DFT results

At the PBEsol+DMFT level, Rh2Co3 (I4/mmm) shows a γ_el of 63.40 mJ/(mol K²).

According to r2SCAN+rVV10, amorphous Hf51Al29Ta20 oxide (remark: a learned potential made the glass) has a S_vib at T = 300 K of 2.25 k_B per atom and an E_ZPE of 74.5 meV atom⁻¹.

At the r²SCAN level, BaCuAgAs2 (I-4m2) shows an E_above_hull of 69 meV atom⁻¹, a cohesive energy of the solid of 3.45 eV/atom, a N(E_F) of 0.32 per eV per atom, a band value of the electronic specific heat coefficient of 3.75 mJ/(mol K²) and a calculated density of 6.93 g/cc.

According to r²SCAN, Pd2AuIn (P4/mmm) has an E_above_hull of 0.0 meV atom⁻¹, a cohesive energy of the solid of 3.98 eV/atom, a N(E_F) of 0.18 per eV per atom, a band value of the electronic specific heat coefficient of 1.72 mJ/(mol K²), a calculated density of 13.11 g/cc and a formation energy per atom including spin-orbit coupling of -0.481 eV/atom.

According to r²SCAN, Ag5ZnAl (Cmcm) has an E_above_hull of 66 meV atom⁻¹, a cohesive energy of the solid of 2.77 eV/atom, a N(E_F) of 0.28 per eV per atom, a band value of the electronic specific heat coefficient of 4.62 mJ/(mol K²) and a calculated density of 8.74 g/cc.

At the r2SCAN+rVV10 level, K2CaThSe4 (P2/m) shows a S_vib at 50 K of 40.8 J/(mol K), a S_vib at 100 K of 121.6 J/(mol K), a S_vib at 200 K of 240.0 J/(mol K), a S_vib at 298 K of 315.2 J/(mol K), a S_vib at 600 K of 452.8 J/(mol K) and a S_vib at 1000 K of 553.6 J/(mol K).

According to PBEsol+DMFT, Ni3In (P63/mmc) has a γ_el of 28.436 mJ/(mol K²). In the lab, it shows a Sommerfeld coefficient of 51.6 mJ/(mol K²) (with the phonons' share taken from Ni₃Sn, at a low temperature, from the heat capacity, on a sintered polycrystal).

At the PBEsol+DMFT level, LaRhGeO (P4/nmm) shows a γ_el of 3.276 mJ/(mol K²).

According to harmonic phonons (r2SCAN, with PBEsol's Born charges), LaO(O2) (Cmcm) has a S_vib(298 K, r2SCAN) of 94.8 J/(mol K), a C_v (r2SCAN, harmonic, T = 298 K) of 80.8 J/(mol K), a frequency of the top phonon branch at Γ at the r2SCAN level, ignoring LO-TO splitting of 1229 cm⁻¹, a r2SCAN most negative phonon frequency (0 if no imaginary modes) of 0 cm⁻¹, a frequency of the lowest-lying optic mode at the Brillouin-zone centre (r²SCAN, imaginary taken as negative) of 64 cm⁻¹ and a first moment of the normalized r2SCAN phonon density of states of 317 cm⁻¹.

At the r²SCAN level, HfFeGa5 (P4/mmm) shows an E_above_hull of 13 meV atom⁻¹, a cohesive energy of the solid of 3.88 eV/atom, a N(E_F) of 0.36 per eV per atom, a band value of the electronic specific heat coefficient of 5.95 mJ/(mol K²), a calculated density of 8.66 g/cc and a formation energy per atom including spin-orbit coupling of -0.271 eV/atom.

At the r²SCAN level, ZrTaNi (Fmmm) shows an E_above_hull of 51 meV atom⁻¹, a cohesive energy of the solid of 6.36 eV/atom, a N(E_F) of 0.77 per eV per atom, a band value of the electronic specific heat coefficient of 5.43 mJ/(mol K²), a calculated density of 11 g/cc and a formation energy per atom including spin-orbit coupling of -0.261 eV/atom.

At the r²SCAN level, YCuGa3 (I4mm) shows an E_above_hull of 0.0 meV atom⁻¹, a cohesive energy of the solid of 3.85 eV/atom, a N(E_F) of 0.24 per eV per atom, a band value of the electronic specific heat coefficient of 2.75 mJ/(mol K²) and a calculated density of 6.84 g/cc.

At the r2SCAN+rVV10 level, Ag2MgSiTe4 (I-42m) shows a S_vib at 50 K of 74.4 J/(mol K), a S_vib at 100 K of 155.2 J/(mol K), a S_vib at 200 K of 268.0 J/(mol K), a S_vib at 298 K of 341.6 J/(mol K), a S_vib at 600 K of 477.6 J/(mol K) and a S_vib at 1000 K of 578.4 J/(mol K).

At the r²SCAN level, Hf4O (R-3) shows an E_above_hull of 3 meV atom⁻¹, a cohesive energy of the solid of 6.84 eV/atom, a N(E_F) of 0.23 per eV per atom, a band value of the electronic specific heat coefficient of 2.70 mJ/(mol K²), a calculated density of 13.32 g/cc and a formation energy per atom including spin-orbit coupling of -1.180 eV/atom.

According to r²SCAN, CuCoTe6 (R-3) has an E_above_hull of 142 meV atom⁻¹, a cohesive energy of the solid of 2.72 eV/atom, a N(E_F) of 0.54 per eV per atom, a band value of the electronic specific heat coefficient of 10.08 mJ/(mol K²), a calculated density of 7.45 g/cc and a formation energy per atom including spin-orbit coupling of 0.053 eV/atom.

At the PBEsol+DMFT level, MgZrCo2 (Fm-3m) shows a γ_el of 4.164 mJ/(mol K²).

According to PBEsol+DMFT, NbIr2(0 0 1) surface (I41/amd) (6.0 Å thick film) has a γ_el of 7.725 mJ/(mol K²).

According to PBEsol+DMFT, Ni2As (Fm-3m) has a γ_el of 7.557 mJ/(mol K²).

According to r²SCAN, ScZr3 (P63/mmc) has an E_above_hull of 7 meV atom⁻¹, a cohesive energy of the solid of 5.28 eV/atom, a N(E_F) of 0.70 per eV per atom, a band value of the electronic specific heat coefficient of 6.60 mJ/(mol K²) and a calculated density of 5.61 g/cc.

At the PBEsol+DMFT level, Nb2Ag (Cmmm) shows a γ_el of 8.157 mJ/(mol K²).

At the r²SCAN level, Mn22NiC6 (Fm-3m) shows an E_above_hull of 76 meV atom⁻¹, a cohesive energy of the solid of 4.20 eV/atom, a N(E_F) of 0.52 per eV per atom, a band value of the electronic specific heat coefficient of 35.4 mJ/(mol K²) and a calculated density of 7.27 g/cc.

According to r2SCAN+rVV10, MgHg3Se4 (P-43m) has a constant-volume heat capacity at 50 K of 95.2 J/(mol K), a constant-volume heat capacity at 100 K of 148.8 J/(mol K), a constant-volume heat capacity at 200 K of 182.4 J/(mol K), a constant-volume heat capacity at 298 K of 191.2 J/(mol K), a constant-volume heat capacity at 600 K of 197.6 J/(mol K) and a constant-volume heat capacity at 1000 K of 198.4 J/(mol K).

At the r²SCAN level, Ni3Sn2 with Zn on 2 of 8 Sn sites shows a volume change vs. the unreacted elements of -11.0 %, an energy of formation ΔE_f of -0.223 eV/atom and an energy above competing phases of 0.028 eV/atom.

At the r²SCAN level, Hf2Cr4Zn3C3 (C2/c) shows an E_above_hull of 68 meV atom⁻¹, a cohesive energy of the solid of 4.83 eV/atom, a N(E_F) of 0.40 per eV per atom, a band value of the electronic specific heat coefficient of 11.3 mJ/(mol K²), a calculated density of 8.86 g/cc and a formation energy per atom including spin-orbit coupling of -0.337 eV/atom.

At the r²SCAN level, Y8S11 (Cmcm) shows an E_above_hull of 4 meV atom⁻¹, a cohesive energy of the solid of 5.83 eV/atom, a N(E_F) of 0.15 per eV per atom, a band value of the electronic specific heat coefficient of 6.5 mJ/(mol K²) and a calculated density of 4.06 g/cc.

According to r²SCAN, La3Ga4Al7 (C2/m) has an E_above_hull of 33 meV atom⁻¹, a cohesive energy of the solid of 3.95 eV/atom, a N(E_F) of 0.26 per eV per atom, a band value of the electronic specific heat coefficient of 8.5 mJ/(mol K²) and a calculated density of 5.11 g/cc.

At the r2SCAN, quasi-harmonic to first order, at constant pressure, with the electrons' part, if any level, AuAlO2 (R-3m) shows a C_P (r²SCAN, T = 300 K) of 74.8 J/(mol K).

At the r²SCAN level, LaNi2GaAs (P4/nmm) shows an E_above_hull of 119 meV atom⁻¹, a cohesive energy of the solid of 4.61 eV/atom, a N(E_F) of 0.56 per eV per atom, a band value of the electronic specific heat coefficient of 6.60 mJ/(mol K²) and a calculated density of 7.84 g/cc.

According to r2SCAN+rVV10, CaAg3Te3 (R-3) has an E_above_hull of 71 meV atom⁻¹, a cohesive energy of the solid of 3.28 eV/atom, a N(E_F) of 0.48 per eV per atom, a band value of the electronic specific heat coefficient of 7.91 mJ/(mol K²), a calculated density of 6.46 g/cc and a formation energy per atom including spin-orbit coupling of -0.532 eV/atom.

According to r²SCAN, Ni5Sb2 with Fe on 6 of 20 Ni sites and In on 3 of 8 Sb sites (remark: it fails the test of stability) has a volume change vs. the unreacted elements of -15.3 %, an energy of formation ΔE_f of -0.0204 eV/atom and an energy above competing phases of 0.17 eV/atom.

According to PBEsol+DMFT, TiTaW4 (Cmmm) has a γ_el of 9.546 mJ/(mol K²).

According to r2SCAN+rVV10, amorphous As16Ge14Se70 (remark: a learned potential made the glass) has a S_vib at T = 300 K of 4.99 k_B per atom and an E_ZPE of 27.0 meV atom⁻¹.